rhombohedral silver bismuth sulfide (AgBiS₂) (No. 166) by r2SCAN+D4 → net magnetic moment μ 0.00 μB per atom
tetragonal Ag₂BaGeS₄ (No. 121) by r²SCAN → net magnetic moment μ 0.00 μB per atom
hexagonal AuLiP₂Sr₂ (No. 187) by r2SCAN+rVV10 → net magnetic moment μ 0.00 μB per atom
orthorhombic BrNO₂ (No. 59) by r2SCAN+D4 → net magnetic moment μ 0.00 μB per atom
monoclinic Mg₄PS₄Sc (No. 8) by HSE06 → net magnetic moment μ 0.00 μB per atom
orthorhombic Br₂Cd₃I₄ (No. 59) by r2SCAN+rVV10 → net magnetic moment μ 0.00 μB per atom
monoclinic Cu₃Se₂Tl (No. 12) by HSE06 → net magnetic moment μ 0.00 μB per atom
cubic B₃C₃La (No. 223) by PBE → net magnetic moment μ 0.00 μB per atom
tetragonal Pd₂ScSi₂ (No. 139) by r²SCAN → net magnetic moment μ 0.00 μB per atom
monoclinic Lu₂O₅Sr₂ (No. 11) by r²SCAN → net magnetic moment μ 0.00 μB per atom
tetragonal Al₂Au₂Eu (No. 129) by r²SCAN → net magnetic moment μ 0.00 μB per atom
sodalite-type Al₆Cd₄O₁₂Te by r²SCAN → net magnetic moment μ 0.00 μB per atom
Cs2FeSnF6 (Immm) by r2SCAN+U → net magnetic moment μ 0.00 μB per atom
rhombohedral Al₂MnO₆Ti (No. 146) by r2SCAN+U → net magnetic moment μ 0.00 μB per atom
cubic potassium hexafluorotantalate (KTaF₆) (No. 225) by PBE0 → net magnetic moment μ 0.00 μB per atom
Y3Ru6Sn5 (Immm) by r²SCAN → net magnetic moment μ 0.00 μB per atom
Cr2GeO5 (C2/c) by r2SCAN+U → net magnetic moment μ 0.00 μB per atom
dolomite-type B₂MnO₆Sn by r²SCAN → net magnetic moment μ 0.00 μB per atom [experiment: saturation moment per atom = 0.502 μB (powder, in a saturating field, 1.8 K, saturation magnetization in fields up to 14 T)]
6R-PbI2 (R-3m) by r2SCAN+rVV10 → net magnetic moment μ 0.00 μB per atom
cubic Ni₁₆Si₇W₆ (No. 225) by r²SCAN → net magnetic moment μ 0.00 μB per atom
tetragonal GdPt₂ (No. 141) by r²SCAN (remark: the magnetic order is undecided) → net magnetic moment μ 0.00 μB per atom [experiment: GdPt2 (Fd-3m): saturation moment per atom = 2.26 μB]
trigonal F₆HfPb (No. 163) by HSE06 → net magnetic moment μ 0.00 μB per atom
monoclinic PbS₂Sn (No. 11) by r2SCAN+rVV10 → net magnetic moment μ 0.00 μB per atom
Sb (Cccm) by r2SCAN+rVV10 → net magnetic moment μ 0.00 μB per atom
orthorhombic CoF₉K₂Ni₂ (No. 65) by r2SCAN+U → net magnetic moment μ 0.00 μB per atom
Lu2IrAl (Fm-3m) by PBE → net magnetic moment μ 0.00 μB per atom
orthorhombic HgIn₅Pt₆ (No. 44) by r²SCAN → net magnetic moment μ 0.00 μB per atom
La3Os2O10 (C2/m) by PBE → net magnetic moment μ 0.00 μB per atom
tetragonal AlGeHoO (No. 129) by r²SCAN (remark: 4f moments left out) → net magnetic moment μ 0.00 μB per atom
tetragonal O₂TlY₂ (No. 139) by r²SCAN → net magnetic moment μ 0.00 μB per atom
trigonal AgAsLaPZn (No. 156) by r²SCAN → net magnetic moment μ 0.00 μB per atom
orthorhombic Cr₂S₂Se (No. 71) by r2SCAN+rVV10 → net magnetic moment μ 0.00 μB per atom